DFT results

With r²SCAN+U, we obtain for BiCrIrO6 in P42nm, no. 102 a site moments (Cr) of 2.36 μB and a site moments (Ir) of -0.43 μB.
Calculations on Nb4Mo2C3As3 in C2/c with DFT (r2SCAN) yield a mean Bader basin volume (Nb) of 12.4 Å³, a mean Bader basin volume (Mo) of 13.0 Å³, a mean Bader basin volume (C) of 11.2 Å³ and a mean Bader basin volume (As) of 19.7 Å³.
In the lab, K2Te2 (P63/mmc) shows a volume of 42.70 Å³/atom (diffraction). With r²SCAN+rVV10, we obtain for K2Te2 in Pbam, no. 55 a volume of 35 Å³ per atom.
As measured, SrTiO3 (Pm-3m) has a bulk modulus of 176 GPa. With HSE06+D3, we obtain for cubic SrTiO3 a bulk modulus of 205 GPa.
Measurements on MnAlGe (P4/nmm) find an ordered moment of 1.4 μB (powder, for Mn, neutron diffraction). Calculations on MnAlGe in Amm2, no. 38 with DFT (r2SCAN) yield a largest spin moment within a sphere of 2.51 μB and a best other order less best altermagnet of -327 meV per magnetic atom.
With r²SCAN+rVV10, we obtain for Hf4S3Se3Te2 in P3m1, no. 156 a lowest optical phonon at the zone centre (negative if imaginary) of 11.80 cm⁻¹.
With PET-OMat-S (machine-learned potential), we obtain for Sn substituting for Si in Zr2Ge3SiN8 in R3m (1 in 4) a substitution energy of 2.0 eV.
With DFT (r2SCAN), we obtain for TbFe2Al10 in Cmcm, no. 63 a mean Bader basin volume (Tb) of 17.0 Å³, a mean Bader basin volume (Fe) of 26.9 Å³ and a mean Bader basin volume (Al) of 12.9 Å³.